First-principles data

* BiLiI4 (P2/m, monoclinic): hybrid DFT (HSE06) theoretical E_g (direct) 2.67 eV, bandgap calculated with spin–orbit coupling (SOC) 1.72 eV, theoretical minimum direct band gap with spin-orbit coupling 1.73 eV
* α-MnSe (Fm-3m): DFT (r2SCAN) magnetization M 0.00 μB/atom
* Al_Si at the CoSi2(110)/Si(110) interface, 1.59×10¹⁴ per cm²: hybrid DFT (HSE06) (remark: an idealized interface; the same calculation in r2SCAN failed its lab check) barrier height for electrons (Φ_B,n) 0.49 eV, Schottky barrier height to p-type material, φ_Bp 0.66 eV
* pyrochlore lutetium titanate (Fd-3m, cubic): DFT (r2SCAN) bandgap pressure coefficient α_P 2.5 meV/GPa, theoretical volumetric deformation potential of the energy gap -0.52 eV, theoretical derivative of the smallest direct gap with respect to ln V -0.22 eV, bulk modulus (K) 211 GPa
* Ca3Ag2Zn2Sb4 (P-3m1): r2SCAN+rVV10 DOS at the Fermi level (SOC included) 0.07 per eV per atom
* C-type lutetium pyrosilicate, at 1.5 GPa: hybrid DFT (HSE06) theoretical E_g (direct) 6.544 eV, direction-averaged hole mass m_h (harmonic mean) 2.494 m_0; vs observed: Lu2Si2O7 (C2/m) at ambient pressure: optical gap 7.15 eV (10 K, exciton peak in synchrotron VUV luminescence excitation)
* Np2RbCl8 (P-1, triclinic): r2SCAN+U local magnetic moment on Np 3.33 μ_B
* Pd2LaCaAs2 (P-3m1, trigonal), -2.25% biaxial strain in the (0001) plane, other dimensions held: DFT (r2SCAN) DOS within ~0.2 eV of E_F 0.222 states/eV per atom, elastic strain energy 20.66 meV/atom, half-trace of the in-plane stress tensor (compression negative) -7.044 GPa
* GaIn3Ca2 (Pmm2, orthorhombic): DFT (r2SCAN) per-atom electron population of the occupied Ga(4p) states 2.6, occupied Ga 4p band centre relative to E_F -2.67 eV
* C12H9ClFNO3 (P-1, triclinic): r2SCAN+rVV10 energy above the convex hull 247 meV/atom, atomization energy per atom 5.14 eV/atom, ρ_calc 1.74 g/cm³
* MnNaK2O4(101) surface (Fddd, orthorhombic), K-terminated, with Na beneath: r2SCAN+U half the trace of the surface stress tensor (tensile positive) 0.0 N/m
* ZnSc3C4 (Immm, orthorhombic): DFT (r2SCAN) Sc 3d partial density of states at the Fermi level per eV per Sc atom 0.29, Zn 3d partial density of states at the Fermi level per eV per Zn atom 0.023, C 2p partial density of states at the Fermi level per eV per C atom 0.22
* iron orthogermanate (I41/a, tetragonal), at 600 K: r2SCAN+U median heat-carrier MFP 18 nm, thermal-conductivity-weighted median phonon group velocity 3.4 km/s, median lifetime of heat-carrying phonons 5.1 ps
* Lu3H3I2ClBr3 (Cm, monoclinic): r2SCAN+D3(BJ) (remark: doubtful) electron band mass 0.80 m_0
* Ca4SbI5 (C2/m): r2SCAN+rVV10 average QTAIM atomic volume of Ca 14.9 Å3, average QTAIM atomic volume of Sb 51.4 Å3, average QTAIM atomic volume of I 52.7 Å3
* Sn2Pt2Sc (P21/m, monoclinic): DFT (r2SCAN) E_f -0.85 eV/atom
* K4B10O19H4(100) surface (C2/c, monoclinic), H-terminated, with half a layer of O, B, K, half a layer of O, O and O beneath, from the bulk band edges: hybrid DFT (HSE06) surface IP 6.48 eV
* BaNiSn3 (I4mm): DFT (r2SCAN) incompressibility 62 GPa
* Cr2B (Fddd), (012) surface: DFT (r2SCAN) work function φ 4.44 eV; vs observed: Cr2B (Fddd): work function 2.46 eV (extrapolated to 0 K from linear high-temperature dependence)
* Co (P63/mmc), Pd migration by the vacancy mechanism, hcp, on Co's site, paired with a vacancy of Co: DFT (r2SCAN) (remark: In r2SCAN this host's supercell distorts by itself, as its close-packed layers shift by about 0.02 Å into pairs, which gains about 0.3 eV) E_m (3D) 0.88 eV, energy of the highest-lying transition state in which the impurity atom moves 0.70 eV, Arrhenius activation energy for diffusion 2.54 eV
* MnVTa2 (P4/mmm, tetragonal): DFT (r2SCAN) largest on-site spin moment (sphere-integrated) 0.91 μ_B
* K6CuSi2O8 (P-1): DFT-PBEsol theoretical energy gap between occupied and unoccupied states 0.653 eV
* SnPd6Hf (P4/mmm, tetragonal): DFT (r2SCAN) incompressibility 178 GPa
* NbVSe5 (P21/m): r2SCAN+rVV10 V_zz(Nb) -2.39 ×10²¹ V/m², niobium electric field gradient (EFG) asymmetry parameter 0.79, Nb quadrupolar coupling magnitude 18.5 MHz, highest NQR transition frequency for Nb 2.92 MHz, V_zz(V) -0.95 ×10²¹ V/m², vanadium electric field gradient (EFG) asymmetry parameter 0.89
* Mo2Ru2Nb3 (R-3m, rhombohedral): hybrid DFT (HSE06) DOS within ~0.2 eV of E_F 0.611 states/eV per atom
* Ba6AsTe2At3 (C2/m): r2SCAN+rVV10 bandgap calculated with spin–orbit coupling (SOC) 0.00 eV
* La3Ni2RhPt6 (R-3m): DFT (r2SCAN) magnetization M 0.00 μB/atom
* RbBiSe2O8 (R-3, rhombohedral): r2SCAN shifted to the HSE06 gap ordinary refractive index at 589 nm 1.84, n (E ∥ c, λ = 589 nm) 1.86
* IrRh2Y3 (P4/mmm, tetragonal): DFT (r2SCAN) bare Drude plasma energy 3.93 eV, lowest of the three principal unscreened plasma energies 3.67 eV, energy of the lowest plasmon mode 10.60 eV, −ε_1/ε_2 at 633 nm 0.68, total solar absorptance of an opaque surface 38 %, visible transmittance T_vis at a film thickness of 10 nm 47 %
* V2MnTe4 (C2/m, monoclinic): DFT (r2SCAN) plasma frequency ω_p 0.99 eV, root-mean-square Fermi velocity 1.85 ×10⁵ m/s, electrical resistivity times electron MFP 112 ×10⁻¹⁶ Ω m², min. plasma freq. 0.60 eV, maximum plasma energy ħω_p 1.27 eV, ρλ product along the best axis 77.4 ×10⁻¹⁶ Ω m²
* Lu2S3 (R-3m): MACE-MPA-0+D3(BJ) (machine-learned potential) volume 24.2 Å³ per atom
* CrMgB4 (I-4m2, tetragonal): DFT (r2SCAN) DOS at the Fermi level 0.21 per eV per atom